We ran r²SCAN on Hf<sub>2</sub>AgS<sub>4</sub> in Fd-3m and found that its occupation n_4d per Ag atom is 9.8, its occupied Ag 4d band centre relative to E<sub>F</sub> is -4.85 eV, its occupation n_5d per Hf atom is 2.7, its occupation n_3p per S atom is 4.7 and its occupied S 3p band centre relative to E<sub>F</sub> is -4.80 eV.

When Pd<sub>2</sub>Rh<sub>5</sub>Cr in I4/mmm is calculated with r²SCAN, the unscreened Drude plasma energy is 6.29 eV, the minimum Drude plasma frequency over polarization directions is 5.52 eV, the energy of the lowest plasmon mode is 8.93 eV, the negative of the ratio of the real to the imaginary part of the permittivity at 633 nm is 0.73, the total solar absorptance of an opaque surface is 22 % and the daylight transmittance of a 10 nm film is 12 %.

When hexagonal diamond elemental silicon in P6<sub>3</sub>/mmc is calculated with r²SCAN, the softest optical mode frequency at q = 0 (negative if unstable) is 109.5 cm-1, the directionally averaged lattice thermal conductivity κ<sub>L</sub> at 300 K is 126.9 W/(m·K), the κ<sub>L</sub> (⊥ c, 300 K) is 132.3 W/(m·K), the κ<sub>L</sub> along the c axis at 300 K is 116.1 W/(m·K) and the Tr(κ<sub>L</sub>)/3 at 300 K with zero isotopic mass variance is 134.8 W/(m·K). In the lab, Si (Fd-3m) shows a thermal conductivity of 156 W/(m K) (300 K, handbook value). In the lab, Si (diamond, Fd-3m) shows a thermal conductivity of 1.5 W/(cm K) and a thermal conductivity of 156 W/(m K) (293 K).

When SnPdEu in Pnma is calculated with r²SCAN, the Eu spin moment magnitude (with SOC) is 6.73 μ_B.